[measured] CsMgPO4 (Pnma, 28 atoms per cell, 293 K, diffraction): conventional cell volume = 476 Å³